At the r²SCAN+rVV10 level, Sb2Te3 [Pnma] shows a volume of 33.7 Å³ per atom. Experiment gives Sb2Te3 (R-3m) a volume of 31.24 Å³/atom (diffraction). At the DFT-r2SCAN level, CuCr5Se8 [F-43m] shows a vibrational free energy F_vib at T = 50 K of 31 meV/atom, a vibrational free energy F_vib at T = 100 K of 28 meV/atom, a vibrational free energy F_vib at T = 200 K of 9 meV/atom, a vibrational free energy F_vib at T = 298 K of -20 meV/atom, a vibrational free energy F_vib at T = 600 K of -153 meV/atom and a vibrational free energy F_vib at T = 1000 K of -388 meV/atom. At the DFT-HSE06 level, Cr2(SO4)3 [P21/c] shows a maximum absolute site-projected moment within Cr spheres of 2.45 μ_B. According to r²SCAN with HSE06 band edges, interstitial H in BaPd2S4 [P21/m] (remark: further charges may be stable) has a zero-phonon line for hole capture in charge state -1 of 1.25 eV, a lattice relaxation energy for hole capture by the -1 charge state of 0.29 eV, an average phonon energy for hole capture in charge state -1 of 24 meV, a lower bound on the Huang–Rhys factor S for hole capture in charge state -1 of 11.8, a classical activation energy for non-radiative capture of a hole by the defect with charge -1 of 0.80 eV and a free-to-bound emission peak (radiative hole capture, initial q = -1) of 0.96 eV. At the DFT-r2SCAN level, the Mössbauer hyperfine parameters of 99Ru in cubic Cr4MoRu [F-43m] shows a Ru isomer shift relative to Ru metal of -0.04 mm/s and an eQV_zz(Ru) of 0.00 mm/s. According to r²SCAN+SOC, monoclinic Cr7Se8 [C2/m] has a magnetic anisotropy constant K of 0.16 MJ/m³, a magneto-crystalline anisotropy energy E_MCA of 0.041 meV per magnetic atom, an anisotropy field of 0.38 T, a magnetic hardness parameter of 0.43, a theoretical (BH)_max of 196 kJ/m³ and a spin contribution to the magnetization of 1.03 T. At the r²SCAN with HSE06 band edges level, the Ga self-interstitial (Ga_i) in rhombohedral Al3GaO6 [R-3] (remark: further charges may be stable) shows a transition level (1+/3+) above E_v of 5.46 eV and a transition level (1+/3+) below E_c of 1.42 eV. According to Boltzmann equation in r²SCAN+rVV10, with Sc's mass set to 209, rhombohedral ScSe3Si [R-3] (temperature: 300, mass of: Sc, mass: 209.0) has an orientation-averaged phonon thermal conductivity at 300 K from the Boltzmann transport equation using r²SCAN and a modified mass for one element of 5.75 W/(m·K), a largest principal value of the r2SCAN BTE lattice thermal conductivity tensor at 300 K with the mass of one element artificially altered of 7.85 W/(m·K), a smallest principal component of the lattice thermal conductivity tensor at 300 K from the Boltzmann transport equation with r²SCAN and a modified mass for one element of 1.55 W/(m·K), a κ_L,max/κ_L,min at 300 K (r²SCAN, BTE, mass of one element modified) of 5.08, a direction-averaged κ_L at 300 K without isotope scattering (r2SCAN phonon BTE, modified atomic mass for one element) of 5.82 W/(m·K) and an average frequency-normalised phonon broadening at 300 K from Boltzmann transport in r2SCAN with a modified mass for one element of 0.91 %. According to DFT-r2SCAN, the monoclinic CFLa (1 0 0) surface [C2/m] (top layer F, then La) has a mean in-plane tensile surface stress of 0.6 N/m. At the DFT-r2SCAN level, tetragonal Al8CuSc2 [P4/mmm] shows a modulus of rigidity (G) of 60.7 GPa, an elastic modulus of 150 GPa, a lateral contraction ratio ν of 0.24, a ρ_calc of 3.33 g/cm^3, a K of 94.6 GPa and an elastic anisotropy index Aᵁ of 0.20. At the r²SCAN+rVV10 level, BaScAu2Sb2 [P-3m1] shows an unscreened Drude plasma energy of 2.69 eV, a minimum unscreened plasma energy over polarizations of 0.94 eV, a lowest plasmon excitation energy of 11.62 eV, a solar absorptance of an opaque sample of 53 %, a luminous transmittance of a 10 nm thick film of 28 % and a bandwidth of hyperbolic dispersion of 0.11 eV. At the DFT-r2SCAN level, orthorhombic Ga2Pd3Sr3 [Cmcm] shows an ε_2^inter(0.5 eV) of 83, an ε_2^inter(0.75 eV) of 46, an ε_2^inter(1 eV) of 36, an ε_2^inter(1.25 eV) of 27, an ε_2^inter(1.5 eV) of 20 and an ε_2^inter(2 eV) of 12. At the r²SCAN+rVV10 level, Y2Bi [I4/mmm] shows a ΔE_f of -0.76 eV atom⁻¹. According to r²SCAN+rVV10, monoclinic As3PSr6 [P2_1/c] has a m_h* (14° from c) of 1.7 m_0, a hole effective mass m_h* at 14° from the (100) normal of 3.0 m_0 and a hole effective mass along [010] of 3.4 m_0. At the AM05 level, monoclinic Bi3La6PSe2 [C2/m] shows a DOS near E_F (about ±0.4 eV) of 0.403 states/eV per atom. At the DFT-r2SCAN level, hexagonal Pb4Th5 [P6_3/mcm] shows a d_NN(Th–Pb) of 3.21 Å and a shortest Th–Th bond length of 3.32 Å. At the r²SCAN+U level, Rb3Ag2NpBr9 [P-3m1] shows a volume of 35.5 Å³ per atom. According to r²SCAN+rVV10, 1L-GaS/1L-WSi2N4 has an adhesion energy of 16.7 meV/Å², an interfacial distance of 3.36 Å and an interface dipole of 0.0820 eV. At the r²SCAN+rVV10 level, RbGaBr3 [P21/c] shows a ΔE_f of -1.38 eV atom⁻¹. At the r²SCAN+SOC level, n-type carriers in rhombohedral AuF6Li [R-3] (remark: The electrons are so heavy that they may hop rather than move in bands, which the calculation assumes) shows a (PF/τ)_max (300 K) of 18 ×10¹⁰ W/(m K² s), a (PF/τ)_max (600 K) of 15 ×10¹⁰ W/(m K² s) and a (PF/τ)_max (900 K) of 12 ×10¹⁰ W/(m K² s). At the HSE06+SOC level, triclinic AsIn3Te4Zn [P1] shows an undoped thermopower at 600 K with ∇T along the direction of best electrical conduction of -635 μV K⁻¹, an undoped thermopower at 900 K with ∇T along the direction of best electrical conduction of -429 μV K⁻¹, a Seebeck coefficient S of the undoped material at 600 K along the axis of second-highest conductivity of -661 μV K⁻¹, a Seebeck coefficient S of the undoped material at 900 K along the axis of second-highest conductivity of -393 μV K⁻¹, a Seebeck coefficient S of the undoped material at 600 K along the principal axis of lowest conductivity of -593 μV K⁻¹ and a Seebeck coefficient S of the undoped material at 900 K along the principal axis of lowest conductivity of -353 μV K⁻¹. According to r²SCAN+U, orthorhombic Ba4MnO8Ru [Cmmm] has a relative change in cell parameter a (%) for a relative volume change of 1% of 0.33, a Δb/b (%) per 1% ΔV/V of 0.34 and a percent c-axis strain at 1% volumetric strain of 0.33. At the DFT-r2SCAN level, monoclinic Li2O3Ta [C2/m] shows an elastic constant C44 of 49.4 GPa, an elastic constant C55 of 47.3 GPa, an elastic constant C66 of 108 GPa, an elastic constant C15 of 36.4 GPa, an elastic constant C25 of -10.7 GPa and an elastic constant C35 of 6.2 GPa. At the DFT-r2SCAN level, Co_Ti substitutional defect at the Si0.5Ge0.5(001)/C49-TiSi2(010) interface (1.62×10¹⁴/cm²) (remark: another sort of site lies lower; an idealized interface; this method failed its lab check) shows a ΔE (substituting for Ge in bulk Si0.5Ge0.5, relative to the main interface site) of 2.31 eV, a ΔE (substituting for Si in bulk Si0.5Ge0.5, relative to the main interface site) of 2.34 eV, a ΔE(X_Ti, layer 2 of C49-TiSi2), referenced to the main interface site of 0.00 eV, an E_bulk − E_interface for a substitutional dopant on the Ti site of C49-TiSi2, with E_interface taken at the main interface site of 1.70 eV and a relative energy of the interstitial in the interior of C49-TiSi2, with the main interface site as zero of 0.63 eV.